Simulation summary

formula; symmetry; case; theory; remark; result
(001)-oriented SrGeF₆ surface; Fm-3m, No. 225; 12.6 Å slab; r2SCAN; -; surface electron affinity 2.38 eV
Cs₃TlU₂Te₆; C2/m, No. 12; -; r²SCAN+rVV10; -; "nearest-neighbour U–Te distance 3.08 angstrom; nearest-neighbour Tl–Te distance 3.36 angstrom; nearest-neighbour Cs–Te distance 3.66 angstrom"
Hg₀.₃₁₂₅Zn₀.₅₆₂₅Cd₀.₁₂₅S/Al₀.₂₅Ga₀.₇₅As₀.₄₃₇₅P₀.₅Sb₀.₀₆₂₅ heterostructure on a (110) Ge substrate; -; -; HSE06 + SOC; -; "valence-band offset (Hg₀.₃₁₂₅Zn₀.₅₆₂₅Cd₀.₁₂₅S minus Al₀.₂₅Ga₀.₇₅As₀.₄₃₇₅P₀.₅Sb₀.₀₆₂₅) -0.993 eV; calculated energy gap of Hg₀.₃₁₂₅Zn₀.₅₆₂₅Cd₀.₁₂₅S 1.894 eV; calculated energy gap of Al₀.₂₅Ga₀.₇₅As₀.₄₃₇₅P₀.₅Sb₀.₀₆₂₅ 1.837 eV"
Rb₂TlTaS₄; I-4, No. 82; -; r²SCAN+rVV10; -; "mean Rb Bader volume 30.8 Å^3; mean Tl Bader volume 35.6 Å^3; mean Ta Bader volume 14.9 Å^3; mean S Bader volume 38.4 Å^3"
Cs₂PaI₈; C2/m, No. 12; -; r²SCAN+rVV10; -; transport spin polarization Pt -3 %
CuNBr; P21/c; -; r²SCAN+rVV10; -; average volume per atom 21.3 A^3/atom
Mg₄HgS₅; R3m, No. 160; -; a hybrid's calculation of manganese's light (HSE06 ΔSCF on r²SCAN+U's structure, scaled to measurement); -; Mn²⁺ photoluminescence (PL) energy 2.16 eV
GeWTe₃; P-1, No. 2; -; r²SCAN+rVV10; -; average volume per atom 28.1 A^3/atom
PdCd; Pm-3m; on the lattice of PdIn; rSCAN; -; calculated electronic band gap 0.00 eV
Ca₂MgO₃; Immm, No. 71; -; mBEEF; -; average volume per atom 12.6 A^3/atom
Na₂HgTe₂; Ibam, No. 72; -; r²SCAN+rVV10; -; "Vzz at the Na nucleus -0.66 ×10²¹ V/m²; η of the EFG at Na 0.59; size of the Na NMR quadrupolar coupling CQ 1.66 MHz; highest NQR transition frequency for Na 0.879 MHz; Vzz at the Te nucleus -33.1 ×10²¹ V/m²; η of the EFG at Te 0.44"
TiAuAl; F-43m; -; r2SCAN; -; "G 61 GPa; Young's modulus (Y) 159 GPa"
CoNb₂(P₂O₇)₃; P2₁/c, No. 14; -; r²SCAN+U; -; "energy separation between the spin-up and spin-down valence band maxima 0.67 eV; absolute difference between majority- and minority-spin CBM energies 0.02 eV"
Rb4NaCd3F12; Im-3m; -; r2SCAN; -; "Vzz at the Rb nucleus -1.37 ×10²¹ V/m²; η of the EFG at Rb 0.00; size of the Rb NMR quadrupolar coupling CQ 4.41 MHz; highest NQR transition frequency for Rb 2.21 MHz; Vzz at the Na nucleus 0.00 ×10²¹ V/m²; Vzz at the Cd nucleus -4.05 ×10²¹ V/m²"
Rb2HgU3Se8; P1; -; r²SCAN+rVV10; -; "occupied U 5f band centre relative to the VBM -1.07 eV; number of electrons in occupied 4p states per Se atom 4.4; occupied Se 4p band centre relative to the VBM -2.23 eV"
Mg3TeO6; R3; -; r2SCAN; -; second-order elastic constant C15 0.3 GPa
Li₄CuV₅O₁₅Cl; P4, No. 75; -; r²SCAN+U; -; "energy separation between the spin-up and spin-down valence band maxima 0.43 eV; absolute difference between majority- and minority-spin CBM energies 0.04 eV"
CuRhS₂; P2₁/m, No. 11; -; r2SCAN; -; "second-order elastic constant C44 10.4 GPa; second-order elastic constant C55 11.0 GPa; second-order elastic constant C66 44.7 GPa; second-order elastic constant C15 1.1 GPa; second-order elastic constant C25 -1.5 GPa; second-order elastic constant C35 -1.0 GPa"
CsAsSe₂; Pbca, No. 61; vacancy on the Se sublattice (VSe), Wyckoff position 8c at (0.14, 0.03, 0.42); DD-RSH-CAM; further charges may be stable; "(+/0) charge transition level above the VBM 0.98 eV; donor ionization energy (+/0) 1.52 eV"
Ba₆Pt₃Bi; P2₁/m, No. 11; -; r2SCAN; -; DOS at EF with SOC 0.51 per eV per atom
a-ZrO₂ with a largely disordered Al₃Ru overlayer, with 2 O/nm² at the interface; -; -; r2SCAN; a learned potential made the glass; "workfunction of the detached gate metal 4.552 eV; W_sep (unrelaxed) 3.463 J m⁻²"
Hf₂In₅; P4/mbm, No. 127; -; r2SCAN; -; "second-order elastic constant C11 142 GPa; second-order elastic constant C12 42.4 GPa; second-order elastic constant C13 47.2 GPa; second-order elastic constant C33 186 GPa; second-order elastic constant C44 53.8 GPa; second-order elastic constant C66 39.3 GPa"
R3m InSe(0001) on P-3m1 AgScSe2(0001); -; -; r²SCAN+rVV10; -; "work of interfacial separation 0.56 J m⁻²; minimum interfacial distance 2.55 angstrom; interfacial dipole shift -0.06 eV"
Na₄HgI₄; I4/m, No. 87; -; HSE06; -; calculated electronic band gap 4.58 eV